First-principles data

Task: estimate the r²SCAN+rVV10 result for CsAgCdSe2 (space group Cmme).
Answer: calculated band gap 2.07 eV

Q: What does r²SCAN give for Th₂Co₁₇ (space group R3̄m)?
A: The volume is 12.9 Å³ per atom.

Task: estimate the GGA-PBE result for fluorite-type copper dialuminide.
Answer: density of states within about 0.2 eV of the Fermi level 0.281 states/eV per atom, mean Fermi velocity 11.45 10⁵ m/s, shear modulus (Hill average) 54.07 GPa, Young's modulus (Hill average) 136.7 GPa, elastic constant C11 155.6 GPa and elastic constant C12 66.96 GPa
In experiments on CuAl2 (I4/mcm), the shear modulus is 41.4 GPa (4.2 K, ultrasonic pulse-echo). In experiments on CuAl2 (body-centred tetragonal, I4/mcm), the Young's modulus is 105 GPa.

Task: estimate the r²SCAN result for ScAl₃O₆ (space group P2).
Answer: formation energy -3.37 eV per atom

Q: What does r²SCAN give for V2Mn4AlAs (space group P4/mmm)?
A: The bulk modulus is 94 GPa.

Task: estimate the r²SCAN result for MgPtPb (space group F4̄3m).
Answer: ratio of the second-greatest to the greatest of the three principal plasma energies 1, mean ε2 of the transitions between bands from 800 to 2500 nm 22.1, mean absorption of a small sphere in water from 700 to 1350 nm 3.6 μm² per μm³ and mean absorption of a small sphere in water from 400 to 700 nm 30.6 μm² per μm³

Q: What does GGA-PBEsol give for anatase-type tin(IV) oxide (ε_biax = +1.2% in the (001) plane)?
A: The static dielectric constant is 9.9.
In experiments on unstrained SnO2 (P42/mnm), the static permittivity is 9 (ceramic).

Q: What does GLLB-SC give for antifluorite disodium selenide?
A: The mean electron effective mass is 0.31 electron masses.